Computed values

r2SCAN meta-GGA gives calcium tellurate (space group No. 60) a cell volume per atom of 13.8 A^3/atom. In experiments on CaTeO4 (Pna21), the volume is 16.87 Å³/atom (293 K, diffraction).
r²SCAN+U+rVV10 gives CoFeBrCl4 (space group No. 12) a cell volume per atom of 28.6 A^3/atom.